Calculated properties

Compound; Symmetry; Case; Functional; Remark; Result; measured
Sr3CaSn12; No. 123; -; r2SCAN; -; "energy above hull 75 meV/atom; cohesive energy 3.28 eV/atom; states at Fermi level 0.24 per eV per atom; unenhanced Sommerfeld coefficient 9.0 mJ/(mol K²); density 6.41 g/cm³; formation energy with spin-orbit coupling -0.367 eV/atom"; -
Zr6PdPt; No. 139; -; r2SCAN; -; "energy above hull 35 meV/atom; cohesive energy 5.95 eV/atom; states at Fermi level 0.72 per eV per atom; unenhanced Sommerfeld coefficient 13.68 mJ/(mol K²); density 8.52 g/cm³; formation energy with spin-orbit coupling -0.460 eV/atom"; -
hR24-WB3; -; -; r²SCAN, harmonic; -; "vibrational entropy at 298 K by r2SCAN 46.8 J/(mol K); highest phonon at Γ without the LO shift by r2SCAN 976 cm⁻¹; most imaginary phonon (negative, or 0 if there is none) by r2SCAN 0 cm⁻¹; lowest optical phonon at Γ (negative if imaginary) by r2SCAN 192 cm⁻¹; mean phonon frequency by r2SCAN 555 cm⁻¹; zero-point energy by r2SCAN 103.2 meV per atom"; -
YAlO3; No. 11; -; PET-OMAD-S (machine-learned potential); -; "lowest optical phonon at the zone centre (negative if imaginary) 104.3 cm⁻¹; mean linear thermal expansion coefficient at 300 K 3.654 10⁻⁶/K; mean Grüneisen parameter at 300 K 0.631; heat capacity at constant pressure at 300 K 91.70 J/(mol K); entropy at 298.15 K 83.75 J/(mol K)"; "YAlO3 (Pnma): heat capacity = 91.3 J/(mol K) (298 K, quoted from Aggarwal et al.); YAlO3 (perovskite, Pnma): linear thermal expansion coefficient = 9 10⁻⁶/K (single crystal)"
TaPd; No. 129; -; PBEsol; -; "lowest optical phonon at the zone centre (negative if imaginary) 133.3 cm⁻¹; mean linear thermal expansion coefficient at 300 K 7.157 10⁻⁶/K; mean Grüneisen parameter at 300 K 1.947; heat capacity at constant pressure at 300 K 49.32 J/(mol K); entropy at 298.15 K 74.24 J/(mol K)"; -
WNiPt3; No. 15; -; r2SCAN; -; "energy above hull 30 meV/atom; cohesive energy 6.17 eV/atom; states at Fermi level 0.78 per eV per atom; unenhanced Sommerfeld coefficient 9.15 mJ/(mol K²); density 19.12 g/cm³; formation energy with spin-orbit coupling -0.220 eV/atom"; -
Rb2SnCl6; Fm-3m; -; r²SCAN+rVV10; -; "isochoric heat capacity (50 K) 99.9 J/(mol K); isochoric heat capacity (100 K) 158.4 J/(mol K); isochoric heat capacity (200 K) 200.7 J/(mol K); isochoric heat capacity (298 K) 213.3 J/(mol K); isochoric heat capacity (600 K) 221.4 J/(mol K); isochoric heat capacity (1000 K) 223.2 J/(mol K)"; -
CoNi8Sn2S2; No. 119; -; r2SCAN; -; "energy above hull 39 meV/atom; cohesive energy 4.40 eV/atom; states at Fermi level 0.49 per eV per atom; unenhanced Sommerfeld coefficient 14.9 mJ/(mol K²); density 8.14 g/cm³; formation energy with spin-orbit coupling -0.213 eV/atom"; -
BaFe2OS2; No. 59; -; r2SCAN; -; "isochoric heat capacity (50 K) 37.8 J/(mol K); isochoric heat capacity (100 K) 79.8 J/(mol K); isochoric heat capacity (200 K) 119.4 J/(mol K); isochoric heat capacity (298 K) 133.8 J/(mol K); isochoric heat capacity (600 K) 145.2 J/(mol K); isochoric heat capacity (1000 K) 148.2 J/(mol K)"; -
Nb2V3Ge; No. 194; -; r2SCAN; -; "energy above hull 21 meV/atom; cohesive energy 5.41 eV/atom; states at Fermi level 0.95 per eV per atom; unenhanced Sommerfeld coefficient 13.38 mJ/(mol K²); density 7.60 g/cm³"; -
Ti2TaVN2; No. 99; -1.5% biaxial strain in the (100) plane, other dimensions held; PBEsol+DMFT; -; electronic heat capacity coefficient γ 9.360 mJ/(mol K²); -
Mn2Fe3Ni2; No. 107; -3% biaxial strain in the (110) plane; PBEsol+DMFT; -; electronic heat capacity coefficient γ 57.204 mJ/(mol K²); -
AuZn6Ga; No. 2; -; r2SCAN; -; "energy above hull 59 meV/atom; cohesive energy 1.92 eV/atom; states at Fermi level 0.24 per eV per atom; unenhanced Sommerfeld coefficient 4.56 mJ/(mol K²); density 8.65 g/cm³; formation energy with spin-orbit coupling -0.036 eV/atom"; -
MAX-phase Ti2GaC; -; element: Ga; r²SCAN, harmonic; -; "ratio of the lowest phonon gap's upper edge to its lower (1 if there is no gap) by r2SCAN 1.05; zero-point energy by r2SCAN 61.0 meV per atom; vibrational entropy at 298 K by r2SCAN 84.8 J/(mol K); mean frequency of Ga's vibrations by r2SCAN 132 cm⁻¹; mean force constant of Ga by r2SCAN 82 N/m; root-mean-square displacement of Ga along one axis at 0 K by r2SCAN 0.0456 Å"; -
CrHf3Se8; R-3m; -; r²SCAN+rVV10; -; "vibrational entropy (50 K) 61 J/(mol K); vibrational entropy (100 K) 169 J/(mol K); vibrational entropy (200 K) 338 J/(mol K); vibrational entropy (298 K) 450 J/(mol K); vibrational entropy (600 K) 654 J/(mol K); vibrational entropy (1000 K) 806 J/(mol K)"; -
Ag3Sn with zinc occupying 9 out of 18 silver sites and bismuth occupying 1 out of 6 tin sites; -; -; r2SCAN; it fails the test of stability; "volume change on forming from the elements -0.750 %; heat of formation 0.0649 eV/atom; energy above competing phases 0.089 eV/atom"; -
PtAg6Au8; No. 148; -; r2SCAN; -; "energy above hull 64 meV/atom; cohesive energy 3.36 eV/atom; states at Fermi level 0.27 per eV per atom; unenhanced Sommerfeld coefficient 9.8 mJ/(mol K²); density 15.16 g/cm³; formation energy with spin-orbit coupling -0.002 eV/atom"; -
Ru2Rh3Pt4; No. 12; -; r2SCAN; -; "energy above hull 11 meV/atom; cohesive energy 5.77 eV/atom; states at Fermi level 1.18 per eV per atom; unenhanced Sommerfeld coefficient 25.11 mJ/(mol K²); density 16.58 g/cm³; formation energy with spin-orbit coupling -0.030 eV/atom"; -
K2Nb3O5Cl7; No. 15; -; r2SCAN; -; "vibrational entropy (50 K) 85 J/(mol K); vibrational entropy (100 K) 207 J/(mol K); vibrational entropy (200 K) 403 J/(mol K); vibrational entropy (298 K) 542 J/(mol K); vibrational entropy (600 K) 814 J/(mol K); vibrational entropy (1000 K) 1025 J/(mol K)"; -
VZn2Ga; No. 123; -; r2SCAN; -; "energy above hull 0.0 meV/atom; cohesive energy 2.79 eV/atom; states at Fermi level 0.24 per eV per atom; unenhanced Sommerfeld coefficient 2.24 mJ/(mol K²); density 7.52 g/cm³"; -
Sc2TiSnO6; No. 147; -; PET-MAD, harmonic, at constant volume, on a structure that the potential relaxed and DFT didn't; -; harmonic heat capacity at 298 K by a learned potential 193 J/(mol K); -
TiMoTaSe6; No. 156; -; PBEsol+DMFT; -; electronic heat capacity coefficient γ 10.278 mJ/(mol K²); -
Ni2PdCu5; No. 12; -; r2SCAN; -; "energy above hull 74 meV/atom; cohesive energy 4.09 eV/atom; states at Fermi level 0.58 per eV per atom; unenhanced Sommerfeld coefficient 10.88 mJ/(mol K²); density 9.67 g/cm³"; -
CaIn2As2; R-3m; -; r2SCAN; -; "lowest optical phonon at the zone centre (negative if imaginary) 57.62 cm⁻¹; mean linear thermal expansion coefficient at 300 K 11.12 10⁻⁶/K; thermal expansion coefficient across the c axis at 300 K 10.89 10⁻⁶/K; thermal expansion coefficient along the c axis at 300 K 11.57 10⁻⁶/K; mean Grüneisen parameter at 300 K 1.197; heat capacity at constant pressure at 300 K 121.10 J/(mol K)"; -